With optB86b-vdW, we obtain for TiTe2 (space group Pbcn) (remark: doubtful: it includes the strain energy of another functional's geometry) an energy of formation of -0.6 eV per atom. Measurements on TiTe2 (P-3m1) find a formation enthalpy of -50.9 kcal/mol. Calculations on SrHf₄(PO₄)₆ (space group R3̄, #148) with r²SCAN yield an energy of formation of -3.1 eV per atom. Calculations on L12 YPt₃ with r2SCAN+D4 yield an energy of formation of -1.1 eV per atom. In experiments on YPt3 (Pm-3m), the formation enthalpy is -348 kJ/mol (by direct synthesis calorimetry). Calculations on SiO2 (space group I41/amd) with HSE06 yield an energy of formation of -2.7 eV per atom. When SiO2 (alpha, P3121) is measured, the formation enthalpy is -910.94 kJ/mol (298 K). Calculations on BaSn(PO4)2 (space group P-3) with r²SCAN yield an energy of formation of -2.6 eV per atom. With r²SCAN, we obtain for Ti₂AlSi₃ (space group Amm2, #38) an energy of formation of -0.6 eV per atom. With vdW-DF-cx, we obtain for FrPtF₆ (space group R3̄m, #166) (remark: doubtful: it includes the strain energy of another functional's geometry) an energy of formation of -1.8 eV per atom. With r²SCAN, we obtain for Rb₂TcClF₅ (space group I4mm, #107) an energy of formation of -2.6 eV per atom. Calculations on CaCu3Co4O12 (space group Im-3) with r²SCAN yield an energy of formation of -1.3 eV per atom. Calculations on NbVO₅ (space group Ama2, #40) with HSE06 yield an energy of formation of -2.5 eV per atom. Calculations on Cs₂Au₂Se₃ (space group C2/c, #15) with r2SCAN+rVV10 yield an energy of formation of -0.8 eV per atom. With PBEsol, we obtain for Fe₂PtPdSiGe (space group P4mm, #99) (SL with (m, n) = (2, 2)) an energy of formation of -0.4 eV per atom. Calculations on Cs₂ScCl₅ (space group P4/mmm, #123) with PBEsol yield an energy of formation of -2.2 eV per atom. With rSCAN, we obtain for BaSrZn (space group F-43m) an energy of formation of 0.0 eV per atom. With LDA, we obtain for In2GeS4 (space group I-4m2) (remark: doubtful: it includes the strain energy of another functional's geometry) an energy of formation of -0.5 eV per atom. With LAK, we obtain for Sc3InAl2N6 (space group P-3m1) (remark: doubtful: it includes the strain energy of another functional's geometry) an energy of formation of -1.4 eV per atom. Calculations on CsTlZnBr4 (space group P21/m) with r2SCAN+rVV10 yield an energy of formation of -1.3 eV per atom. With r2SCAN+D3(BJ), we obtain for NbW₂MoSe₈ (space group Imm2, #44) an energy of formation of -0.7 eV per atom. With r²SCAN, we obtain for Pr4Mg3Ru2 (space group P2/m) an energy of formation of -0.1 eV per atom. Calculations on Zr₂TiS₂Se₄ (space group P3m1, #156) with r2SCAN+D3(BJ) yield an energy of formation of -1.6 eV per atom. Calculations on MgZnTeSe (space group P3m1, #156) with r²SCAN yield an energy of formation of -1.0 eV per atom. With r2SCAN+U+rVV10, we obtain for RbKMnBr₄ (space group P2₁/m, #11) an energy of formation of -1.7 eV per atom. With vdW-DF-cx, we obtain for Mg₃Pt₂Cu (space group Cmmm, #65) an energy of formation of -0.6 eV per atom. Calculations on Mg₆Ge₂C₃ (space group Immm, #71) with HSE06 yield an energy of formation of 0.0 eV per atom.